First-principles data

1. C<sub>2</sub>H<sub>9</sub>BKN (No. 14), Si<sub>N</sub> defect, host decomposition products as atomic reservoirs: r2SCAN+rVV10 with HSE06 band edges ΔE<sub>f</sub>(q = 0) with the Fermi energy at the VBM 1.17 eV, ΔE<sub>f</sub>(q = -1) with the Fermi energy at the VBM 4.81 eV
2. La<sub>3</sub>TeO<sub>7</sub> (No. 63): HSE06 computed band gap 0.00 eV
3. rhodium diarsenide (No. 14), Te<sub>As</sub> defect, crystallographic site 4e at (0.34, 0.63, 0.13), synthesis conditions most favoring the defect: r2SCAN with HSE06 band edges (remark: further charges may be stable) ΔH<sub>f</sub> (E<sub>F</sub> = E<sub>VBM</sub> + E<sub>g</sub>/2) 0.40 eV
4. popovite (Cu<sub>5</sub>O<sub>2</sub>(AsO<sub>4</sub>)<sub>2</sub>): HSE06, on the structure from r2SCAN+U ε<sub>∞</sub> (HSE06) 3.91
5. rutile-type manganese(II) fluoride: PBEsol, Reuss's bound at 300 K, on the crystal relaxed again in that bulk modulus B<sub>0</sub> 90 GPa; vs observed: bulk modulus = 89 GPa (rutile, ultrasonic)
6. BiRuO4 (P21/c): r2SCAN+U, with PBEsol+U's ε∞ highest phonon frequency at Γ with the non-analytical term correction 753 cm^-1, refractive index for light polarised along the slowest principal axis 4.67
7. CuZrTiO5 (P212121): r2SCAN elastic constant C<sub>44</sub> 41.7 GPa, elastic constant C<sub>55</sub> 63.8 GPa, elastic constant C<sub>66</sub> 100 GPa
8. Y2MgIn (P4/mmm): r2SCAN reflectance at 450 nm 52 %, reflectance at 550 nm 55 %, reflectance at 633 nm 58 %, reflectance at 650 nm 58 %
9. Ba5Ir2O10 (C2221): r2SCAN computed band gap 0.29 eV
10. spinel cadmium indate (No. 227): B3LYP computed lowest direct bandgap 2.77 eV
11. SrCaMnNbO6 (I-4m2): r2SCAN+U maximum sphere-projected spin moment 3.26 Bohr magnetons
12. Y<sub>2</sub>MgMnO<sub>6</sub> (No. 12): r2SCAN+U net spin moment 0.00 Bohr magnetons per atom
13. Heusler Co<sub>2</sub>TiAl: BEEF-vdW spin moment of cobalt 0.67 Bohr magnetons; vs observed: ordered moment = 0.35 μB (for Co)
14. LaHf3N4 (R-3m): r2SCAN net spin moment 0.00 Bohr magnetons per atom
15. Cu<sub>2</sub>MnSbO<sub>4</sub> (No. 164): r2SCAN+U computed band gap 0.00 eV
16. Fr4I3Cl (Cmmm, orthorhombic): r2SCAN band gap E<sub>g</sub> neglecting spin-orbit coupling (r2SCAN) 4.07 eV
17. Sc<sub>3</sub>PtIn<sub>3</sub>Sn<sub>2</sub> (No. 189): r2SCAN interband contribution to ε<sub>2</sub> at 0.5 eV 13, interband contribution to ε<sub>2</sub> at 0.75 eV 12, interband contribution to ε<sub>2</sub> at 1 eV 16, interband contribution to ε<sub>2</sub> at 1.25 eV 21, interband contribution to ε<sub>2</sub> at 1.5 eV 25, interband contribution to ε<sub>2</sub> at 2 eV 21
18. Cs<sub>2</sub>La<sub>2</sub>HfSe<sub>6</sub> (No. 12): r2SCAN+rVV10 ⟨q<sub>Bader</sub>⟩(Cs) 0.80 e, ⟨q<sub>Bader</sub>⟩(La) 1.84 e, ⟨q<sub>Bader</sub>⟩(Hf) 2.14 e, ⟨q<sub>Bader</sub>⟩(Se) -1.24 e
19. ZrTi<sub>2</sub>CuN (No. 123): r2SCAN cell volume per atom 14.7 A^3/atom
20. InAlN2 (I-42d), Ni on In's site: r2SCAN with HSE06 band edges E(+2/+1) - E<sub>VBM</sub> 0.02 eV, E<sub>CBM</sub> - E(+2/+1) 2.52 eV, E(+1/0) - E<sub>VBM</sub> 0.53 eV, E<sub>CBM</sub> - E(+1/0) 2.00 eV, E(0/-1) - E<sub>VBM</sub> 2.03 eV, E<sub>CBM</sub> - E(0/-1) 0.50 eV
21. Fr<sub>2</sub>LiSbAt<sub>6</sub> (No. 225): r2SCAN+rVV10 distance between the nearest lithium and astatine atoms 3.02 Å, distance between the nearest antimony and astatine atoms 3.09 Å, distance between the nearest francium and astatine atoms 4.32 Å
22. P63/mmc Mg(10-10) on Pnna GeAsSe(001): r2SCAN+rVV10 (remark: this method failed a lab check: work of separation) interface separation energy 0.786 J m-2
23. EuWF<sub>6</sub> (No. 12): r2SCAN+U maximum sphere-projected spin moment 6.42 Bohr magnetons
24. TiIrPtAl (No. 119): r2SCAN ΔE<sub>f</sub> -1.06 eV/atom
25. Cu<sub>2</sub>Ag<sub>3</sub>Au<sub>4</sub> (No. 12): r2SCAN plasma frequency 7.70 eV, √⟨v_F²⟩ 11.8 ×10⁵ m/s, ρ<sub>0</sub> × λ 10.1 ×10⁻¹⁶ Ω m², ω<sub>p</sub>,min 7.05 eV, max. plasma freq. 8.03 eV, product of bulk resistivity and mean free path (ρ<sub>0λ</sub>) along the optimal axis 9.34 ×10⁻¹⁶ Ω m²
26. LaAuBi (No. 12): r2SCAN+rVV10 average atomic basin volume of lanthanum from Bader analysis 23.7 Å³, average atomic basin volume of gold from Bader analysis 26.1 Å³, average atomic basin volume of bismuth from Bader analysis 33.0 Å³
27. PuCu<sub>6</sub>Al<sub>6</sub> (No. 71): r2SCAN net spin moment 0.00 Bohr magnetons per atom
28. HfRh3B (Pm-3m), electrons: r2SCAN + SOC (remark: The undoped crystal's own electrons and holes change the coefficient by 10 μV/K or more up to 10¹⁹ per cm³ at 300 K, up to 10²⁰ at 600 K and up to 10²⁰ at 900 K, and the second set's often at heavier doping and lower temperature too. Those values hang on the gap, and on giving electrons and holes the same relaxation time. r2SCAN usually makes a gap too narrow. HSE06 gives these bands a gap of 0.11 eV) S at carrier concentration 1e+18 cm⁻³ and T = 900 K -21 μV/K, S at carrier concentration 1e+19 cm⁻³ and T = 900 K -25 μV/K, S at carrier concentration 1e+20 cm⁻³ and T = 900 K -63 μV/K
29. Ba2FeTaO6 (Fm-3m), on the lattice of Ba2AlTaO6: r2SCAN+rVV10 net spin moment 0.50 Bohr magnetons per atom
30. C<sub>6</sub>H<sub>26</sub>N<sub>4</sub>O<sub>10</sub>S<sub>2</sub> (No. 2): r2SCAN+rVV10 zz component of the S electric-field-gradient tensor in its principal axis system -0.88 ×10²¹ V/m², η<sub>Q</sub>(S) 0.38, magnitude of e²qQ/h at the S site 1.48 MHz, highest zero-field quadrupole resonance frequency of the S nuclei 0.759 MHz
31. Mo_Ti at the TiC(111)/4H-SiC(000-1) interface, sheet concentration of 3.05×10¹⁴ atoms/cm²: HSE06 (remark: the cell has a built-in field; an idealized interface; the same calculation in r2SCAN failed its lab check on Si and Ge) electron Schottky barrier height 0.65 eV, p-type SBH 2.49 eV
32. C<sub>14</sub>H<sub>18</sub>Br<sub>4</sub>GeN<sub>2</sub> (No. 12): r2SCAN+rVV10 number of electrons in occupied 2p states per N atom 3.3, centroid of the occupied N 2p PDOS (E<sub>VBM</sub> = 0) -5.30 eV, number of electrons in occupied 1s states per H atom 0.7, centroid of the occupied H 1s PDOS (E<sub>VBM</sub> = 0) -5.19 eV, number of electrons in occupied 4s states per Ge atom 1.2, centroid of the occupied Ge 4s PDOS (E<sub>VBM</sub> = 0) -9.31 eV